## WC-type MoP, +4.5% [0001]/[11-20] shear strain
DFT (PBEsol) results
remark: without LO-TO splitting
top optical phonon: 451 cm⁻¹
observed: unstrained MoP (P-6m2): highest zone-centre phonon 409 cm⁻¹ (single crystal, Raman at room temperature)

## PtCuO4 (space group P21/c)
r2SCAN+U results
states at the Fermi level per eV per atom of its element (Cu 3d): 0.19
states at the Fermi level per eV per atom of its element (Pt 5d): 0.25
states at the Fermi level per eV per atom of its element (O 2p): 0.17

## Nb2S9 (space group P-1)
r2SCAN+rVV10 and r2SCAN results
strongest infrared line: 305 cm-1
strongest infrared line's intensity: 116 km/mol
total infrared intensity: 655 km/mol
highest polar longitudinal frequency: 556 cm-1

## amorphous SiO2/largely crystalline HfO2 with an oxide layer of 50% Eu and 50% Zr
DFT (r2SCAN) results
remark: a learned potential made the glass
threshold shift: -0.274 V
added thickness: 2.677 Å
energy per cation from its crystalline oxide: 0.098 eV

## Bi2NiY (space group P4/nmm)
DFT (r2SCAN) results
interband ε2 (0.5 eV): 106
interband ε2 (0.75 eV): 47
interband ε2 (1 eV): 26
interband ε2 (1.25 eV): 15
interband ε2 (1.5 eV): 12
interband ε2 (2 eV): 14

## Pt2Sr2O7 (space group Fd-3m)
hybrid DFT (HSE06) results
computed band gap: 0.00 eV

## LuAlB2O6 (space group R-3)
HSE06+BSE results
remark: doubtful
binding energy of the lowest direct exciton: 2.469 eV
energy of the lowest bright exciton: 5.579 eV
onset of strong absorption (10 per μm): 6.174 eV
reflectance at 589 nm: 9.230 %
refractive index at 589 nm: 1.873

## Nd4GaSbS9 (space group Aea2)
DFT (r2SCAN) results
hole mass (along b): 4.1 m_e
hole mass (along a): 4.6 m_e
hole mass (along c): 15 m_e

## BeCu2GeTe4 (space group I-4)
hybrid DFT (HSE06) results
computed least direct gap: 0.99 eV
computed band gap with spin-orbit coupling: 0.45 eV

## CoMn5Ta6 (space group Immm)
r2SCAN+SOC results
orbital moments (spins along b, Co): 0.089 μB
orbital moments (spins along c, Co): 0.090 μB

## In2Mg6N (space group P4/mmm)
PBEsol+SOC results
remark: doubtful: the average over energy may be far from the value at the Fermi level itself, and can even change the other way
density of states within about 0.2 eV of the Fermi level: 0.331 states/eV per atom

## TiPbBa2O6 (space group Fm-3m)
hybrid DFT (HSE06) results
computed band gap: 2.95 eV

## C14H17N3O2 (space group P-1)
r2SCAN+rVV10 results
energy of formation: -0.09 eV per atom

## EuF2 (space group Fm-3m)
HSEsol results
TO phonon at Γ: 192 cm⁻¹
observed: zone-centre TO phonon 194 cm⁻¹ (fluorite, infrared-active F1u mode)

## Li7Au2 (space group P-31m)
HSE12s results
density of states within about 0.2 eV of the Fermi level: 0.292 states/eV per atom

## AuCsTe (space group Pmma)
HSE06+SOC results
undoped Seebeck coefficient (900 K): -543 μV/K